First-principles data

As measured, Zr3N4 (I-43d) has a volume of 10.94 Å³/atom (diffraction). When c-Zr3N4 (space group No. 220) is calculated with LDA, the cell volume per atom is 10.6 A^3/atom.

When Pt3RhB2 (space group No. 6) is calculated with r2SCAN, the cell volume per atom is 12.8 A^3/atom.

We ran r2SCAN on UNi2Tl2S4 (space group No. 12) and found that its cell volume per atom is 22.1 A^3/atom.

We ran PBEsol on PdPtSi (space group No. 38) (uniaxial strain ε = +3% along [100]) and found that its cell volume per atom is 14.2 A^3/atom.

When LiZrCO7P (space group No. 4) is calculated with r2SCAN, the cell volume per atom is 15.0 A^3/atom.

When ordered Si1.5Sn0.5C (space group No. 156) (at 12 gigapascals) is calculated with PBEsol, the cell volume per atom is 13.9 A^3/atom.

As measured, RuO2 (P42/mnm) has a volume of 10.46 Å³/atom (diffraction). When rutile RuO2 is calculated with SevenNet-l3i5 (machine-learned potential), the cell volume per atom is 10.8 A^3/atom.

We ran r2SCAN+rVV10 on Cd2MgSe3 (space group No. 44) and found that its cell volume per atom is 27.6 A^3/atom.

When Ti2PbO5 (space group No. 59) is calculated with r2SCAN+U, the cell volume per atom is 13.7 A^3/atom.

We ran HISS on ZnSiN2 (space group I-42d) (+2% biaxial strain in the (110) plane) and found that its cell volume per atom is 10.4 A^3/atom.

When AlFeMnHf (space group No. 216) is calculated with r2SCAN, the cell volume per atom is 14.9 A^3/atom.

When VMn3Ag3S8 (space group No. 166) ((0001) biaxial strain, ε = -0.75%) is calculated with SevenNet-l3i5 (machine-learned potential), the cell volume per atom is 18.6 A^3/atom.